First-principles data

At the r²SCAN level, FeGe₂Nd (P1̄) (remark: metallic, and in good metals electrons carry most of the heat) shows a θ_D of 288 K and a minimum lattice thermal conductivity κ_min of 0.69 W/mK. Experimentally, AlCTi2 (P63/mmc) has a Debye temperature of 619 K (polycrystal, calorimetric, low-temperature heat capacity). According to HSE, AlCTi₂ MAX phase has a θ_D of 774 K. In the lab, K4Si23 (Pm-3n) shows a Debye temperature of 577 K (type-I clathrate). According to r²SCAN0, K4Si23 (Pm-3n) has a θ_D of 586 K.